1. monoclinic InSc2S4 [No. 12]: r²SCAN volume per atom 23.4 Å^3/atom
2. Na2SrNpO4 [P2/m]: r²SCAN volume per atom 15.1 Å^3/atom
3. rocksalt InN [No. 225], -1.6% isotropic strain within the (110) plane: HSE06 volume per atom 12.2 Å^3/atom [experiment: unstrained InN (P63mc): volume 15.39 Å³/atom (diffraction)]
4. triclinic PaAgLi2Cl8 [No. 2]: r2SCAN+rVV10 volume per atom 25.8 Å^3/atom
5. monoclinic PuAg3Br2F6 [No. 12]: r²SCAN volume per atom 19.8 Å^3/atom
6. hexagonal SnInPd [No. 186]: r2SCAN+rVV10 volume per atom 22.0 Å^3/atom
7. orthorhombic WHfSi [No. 69]: HSE06 volume per atom 16.0 Å^3/atom
8. monoclinic Y4CNS2 [No. 10]: HSE06 volume per atom 18.1 Å^3/atom
9. tetragonal GaZn2NaO4 [No. 121], +2% isotropic strain within the (110) plane: CHGNet 0.3.0 (machine-learned potential) volume per atom 13.1 Å^3/atom
10. orthorhombic CH4N2Te [No. 62]: rVV10 volume per atom 13.7 Å^3/atom
11. hexagonal Sn2InAg3 [No. 191]: MACE-MPA-0 (machine-learned potential) volume per atom 24.8 Å^3/atom
12. monoclinic Al2ScYN4 [No. 12]: MACE-MPA-0+D3(BJ) (machine-learned potential) volume per atom 10.5 Å^3/atom